First-principles data

Calculations on rock-salt lithium hydride with LDA yield a volume of 7.5 Å³ per atom. In experiments on LiH (Fm-3m), the volume is 8.45 Å³/atom (diffraction). Calculations on a substitutional boron impurity at the carbon site (next to 1 Nb, 3 Ta and 2 Ti) in TiTa₂NbC₄ (P2/m) (6.25% B doping) with r2SCAN yield a density of states within about 0.4 eV of the Fermi level of 0.300 states/eV per atom. With r2SCAN, we obtain for NaNdS₂ (R3̄m) a shear modulus of 29 GPa and a Young's modulus of 72 GPa. Calculations on gold with WC yield a volume of 17.3 Å³ per atom. As measured, it has a volume of 16.96 Å³/atom (diffraction). With PBE+D3(BJ), we obtain for a two-dimensional crystal of WMoS₄ (Cm) (1L) a cleavage energy of 0.54 J/m². With r2SCAN, we obtain for NaLiBa₂F₆ (P2₁/c) an energy above competing phases of 39 meV/atom. With PET-OMAD-S (machine-learned potential), we obtain for AgAl (P-3m1) a lowest optical phonon at the zone centre (negative if imaginary) of 49.64 cm⁻¹. Calculations on NbMoRuC (P6̄m2) with PET-MAD-S 1.6 (machine-learned potential) yield a volume of 13.3 Å³ per atom. With HSE06, we obtain for rubidium bromate (R3m) a calculated least direct gap of 5.40 eV. With r2SCAN+rVV10, we obtain for HfSiS (P4/nmm) a volume of 16.5 Å³ per atom. Experimentally, it has a volume of 16.52 Å³/atom (diffraction). With r2SCAN+rVV10, we obtain for MgBe₂Cl₆ (C2/c) a net magnetic moment of 0.00 μB per atom. Calculations on Rb3OBr (Pm-3m) with r2SCAN+rVV10 yield a density of 3.66 g/cm³, an energy above competing phases of 24 meV/atom and a cohesive energy of 2.82 eV/atom. With PBEsol, we obtain for a 10 µm thick, 5×10¹⁶ cm⁻³ doped wurtzite AlGa₃N₄ drift region an energy above the binaries of 4.1 meV per atom. With r2SCAN, we obtain for Cs₂KCoF₆ (Fm3̄m) a density of 4.54 g/cm³, an energy above competing phases of -41 meV/atom and a cohesive energy of 4.01 eV/atom. With HSE06@PBE, we obtain for MgZn₂O₃ (I4̄m2) (biaxially strained by +1% in the (100) plane) a calculated band gap of 3.17 eV. In the lab, MgZn2O3 (alloy, P63mc) shows a band gap of 3.99 eV (film, optical transmission). With vdW-DF-cx, we obtain for ferroelectric LiNbO3 (R3c) a net magnetic moment of 0.00 μB per atom.